Calculated properties

* scheelite-type ZnCaF4: vdW-DF3-opt2 volume per atom 12.8 A^3/atom [measured: volume 13.00 Å³/atom (diffraction)]
* SnMnLi2Se4 [#82]: r2SCAN+rVV10 volume per atom 25.1 A^3/atom
* Li6MgBr6Cl2 [Cm]: r²SCAN volume per atom 25.9 A^3/atom
* Al5Ca7Si5H3 [#187]: r²SCAN volume per atom 20.9 A^3/atom
* Pb2ZrNbO6 [P4/mmm]: SevenNet-0 (machine-learned potential) volume per atom 14.4 A^3/atom
* tantalum [#229], (001) in-plane biaxial strain of +0.5%: PET-MAD-S 1.6 (machine-learned potential) volume per atom 18.2 A^3/atom [measured: unstrained Ta (Im-3m): volume 18.01 Å³/atom (diffraction)]
* Mn3Rb2F12 [#166]: r2SCAN+U volume per atom 15.0 A^3/atom
* GaBP2 [P3m1], +3.6% biaxial strain in the (0001) plane: SCAN volume per atom 16.9 A^3/atom
* AgLiB2 [#160]: GGA-PBEsol volume per atom 11.0 A^3/atom
* potassium uranate [#55]: r²SCAN volume per atom 17.4 A^3/atom [measured: K2UO4 (I4/mmm): volume 17.62 Å³/atom (diffraction)]
* Sc2NiAl4Si2 [I4/mmm]: r²SCAN volume per atom 16.4 A^3/atom
* Sr2I3Br [P21]: r2SCAN+rVV10 volume per atom 39.1 A^3/atom
* Ca4Li2O5 [#164]: r²SCAN volume per atom 12.3 A^3/atom
* Al2GaAs3 [#156]: GGA-PBEsol volume per atom 22.9 A^3/atom
* TiO5Se [#62]: r2SCAN+rVV10 volume per atom 12.8 A^3/atom
* FeCrO4H2 [#6]: r2SCAN+rVV10 volume per atom 8.0 A^3/atom